Reported measurements

Q: What cell volume has been measured for FeH6C2N2O4 (C2/c, 60 atoms per cell, 293 K, diffraction)?
A: 635.6 Å³.

Task: give the experimental result for C6H7O2NS (Pc, 34 atoms per cell, 295 K, diffraction).
Answer: cell volume 352.5 Å³

Task: give the experimental result for K2VP2O8 (P4bm, 26 atoms per cell, diffraction).
Answer: cell volume 371.3 Å³

Task: give the experimental result for Au2Bi (maldonite (Cu2Mg type), Fd-3m, Z = 8, 298 K, X-ray diffraction).
Answer: cell volume 504 Å³

Task: give the experimental result for AgH6C4N3 (Pna21, Z = 4, 143 K, diffraction).
Answer: cell volume 557.8 Å³

Task: give the experimental result for Y2MgSe4 (spinel, Fd-3m, 56 atoms per cell).
Answer: cell volume 1549 Å³

Task: give the experimental result for Na3NbO4 (C2/m, Z = 8, 300 K, diffraction).
Answer: cell volume 784.2 Å³

Task: give the experimental result for In2O3 (cubic, Ia-3, Z = 16).
Answer: cell volume 1043 Å³

Q: What cell volume has been measured for C10H8Br (P-1, 38 atoms per cell, 133 K, diffraction)?
A: 402.9 Å³.

Q: What cell volume has been measured for CaF2 (Fm-3m, 12 atoms per cell, single crystal)?
A: 162.1 Å³.

Task: give the experimental result for KSnPS4 (P21/c, Z = 4, 100 K, diffraction).
Answer: cell volume 699.3 Å³

Q: What cell volume has been measured for ErRh3B (Pm-3m, 5 atoms per cell, polycrystal)?
A: 71.53 Å³.